Q: What does r2SCAN+D3(BJ) give for delafossite copper(I) gallium oxide?
A: The theoretical bandgap energy is 1.23 eV.
When CuGaO2 (R-3m) is measured, the band gap is 2.55 eV (powder, optical absorption).

Q: What does DFT-r2SCAN give for SrHfO3 (space group R-3)?
A: The theoretical bandgap energy is 5.22 eV.
As measured, SrHfO3 (cubic perovskite, Pm-3m) has a band gap of 6.1 eV.

Task: estimate the DFT-HSE06 result for a random solid solution of GdHoTi$_2$O$_7$ (space group Fd$\bar{3}$m) (remark: The cell didn't keep the structure that is given, since the atoms of one kind of site moved 0.10 Å together, so its values are those of a distorted form; 4f levels left out).
Answer: theoretical bandgap energy 4.48 eV

Task: estimate the PBEsol+DMFT result for rhombohedral Y$_2$RuCo$_3$ (space group R$\bar{3}$m) (with the lattice vectors of Sc$_2$RuCo$_3$).
Answer: theoretical bandgap energy 0.00 eV

Q: What does DFT-HSE06 give for Na2Er2O(BO3)2 (space group P21/c) (remark: 4f levels left out)?
A: The theoretical bandgap energy is 6.15 eV.

Q: What does r2SCAN+rVV10 give for Ag5S3 (space group P21/m)?
A: The theoretical bandgap energy is 1.33 eV.

Q: What does r2SCAN+rVV10 give for tetragonal SrMg$_3$SiN$_4$ (space group I4$_1$/a)?
A: The theoretical bandgap energy is 3.16 eV.
In the lab, it shows a band gap of 3.9 eV (approximate).

Q: What does DFT-HSE06 give for rhombohedral Dy$_3$O$_4$F (space group R$\bar{3}$m) (remark: 4f levels left out)?
A: The theoretical bandgap energy is 5.91 eV.